First-principles data

crystal; symmetry; system; method; remark; result; lab value
Ba2GeP2; No. 14; -; hybrid DFT (HSE06); -; magnetic moment 0.00 Bohr magnetons per atom; -
AlCo2Ho6; No. 71; -; DFT (r2SCAN); 4f moments left out; "d ln M/d ln V 8.69; B 56.6 GPa"; -
PbVO5P; No. 2; -; r2SCAN+U; -; conduction-band effective mass 7.70 m0; -
skutterudite Co2Ge3S3; No. 148; (10-11) slab, outermost layer Ge2S2, subsurface GeS2; DFT (r2SCAN); -; E_vac − EF 4.97 eV; -
bridgmanite (MgSiO3); -; (120) slab, outermost layer O, subsurface O and MgO; DFT (r2SCAN); -; "occupied surface-state level above the bulk VBM 0.21 eV; onset of empty surface states below the bulk CB edge 1.43 eV; half the trace of the surface stress tensor (tensile positive) 0.8 N/m"; -
K4GeSe4; P-43n; F on Se's site, site 24i at 0.1 0.35 0.61, in the growth that favours it most; r2SCAN+rVV10 with HSE06 band edges; further charges may be stable; formation energy for EF in the middle of the band gap 1.30 eV; -
Au2NiMg4; No. 166; -; DFT (r2SCAN); -; "number of electrons in occupied 3d states per Ni atom 9.1; normalized first moment of the occupied Ni 3d projected density of states about EF -1.31 eV; number of electrons in occupied 5d states per Au atom 9.8; normalized first moment of the occupied Au 5d projected density of states about EF -5.20 eV"; -
InW3; No. 63; -; DFT (r2SCAN); -; atomic volume 18.6 Å3/atom; -
W2K2O7; No. 14; -; DFT (r2SCAN); -; atomic volume 14.6 Å3/atom; volume 14.36 Å³/atom (diffraction)
AlGa5N6; No. 65; -; hybrid DFT (HSE06); -; lowest optical phonon frequency at Γ (imaginary shown as negative) 161.9 cm⁻¹; -
hexagonal InN(0001)A on top of monoclinic V2O5(001); -; -; r2SCAN+rVV10; -; "interface separation energy 1.49 J/m^2; closest atomic contact across the interface 1.39 Å"; -
NSe2; No. 1; -; r2SCAN+rVV10 and r2SCAN; signs depend on the cell's orientation; "piezoelectric modulus e11 -0.01 C m⁻²; piezoelectric modulus e12 0.00 C m⁻²; piezoelectric modulus e13 0.00 C m⁻²; piezoelectric modulus e14 -0.01 C m⁻²; piezoelectric modulus e15 0.00 C m⁻²; piezoelectric modulus e16 0.06 C m⁻²"; -